Nb6AlGa (Pm-3) by r²SCAN => density of states within about 0.2 eV of the Fermi level 1.330 states/eV per atom
CSi5 (No. 119), at a pressure of 10 GPa by HSE => density of states within about 0.2 eV of the Fermi level 0.020 states/eV per atom
Ba2O6RuSc (No. 225) by GGA-PBEsol (remark: not the ground state) => density of states within about 0.2 eV of the Fermi level 0.288 states/eV per atom, spin polarisation near the Fermi level 43.07 %, largest spin moment on one atom 1.463 μB; vs experiment: ordered moment = 2.04 μB (for Ru, 3 K, neutron powder diffraction)
BiC2HgZr4 (No. 187) by vdW-DF-cx => density of states within about 0.2 eV of the Fermi level 0.530 states/eV per atom
gamma-molybdenum monocarbide by HISS => density of states within about 0.2 eV of the Fermi level 0.138 states/eV per atom
AgY3Zn2 (No. 123) by r²SCAN+SOC => density of states within about 0.2 eV of the Fermi level 0.767 states/eV per atom
BaCu2MgP2 (No. 164), under biaxial strain of -3% in the (10-10) plane by LDA => density of states within about 0.2 eV of the Fermi level 0.103 states/eV per atom
PdTa5 (No. 123) by revTPSS => density of states within about 0.2 eV of the Fermi level 0.983 states/eV per atom
CsS2Tm (No. 194) by GGA-PBEsol => density of states within about 0.2 eV of the Fermi level 2.134 states/eV per atom, spin polarisation near the Fermi level -95.24 %, largest spin moment on one atom 1.667 μB
GeNi2Si3W2 (No. 99) by WC => density of states within about 0.2 eV of the Fermi level 0.766 states/eV per atom
MgPdPtZr (110) (No. 216), 13.7 Å thick film by GGA-PBEsol (remark: doubtful) => density of states within about 0.2 eV of the Fermi level 0.654 states/eV per atom
Co2CuTi3 (No. 164) by r²SCAN => density of states within about 0.2 eV of the Fermi level 0.594 states/eV per atom, spin polarisation near the Fermi level 33.10 %, largest spin moment on one atom 1.475 μB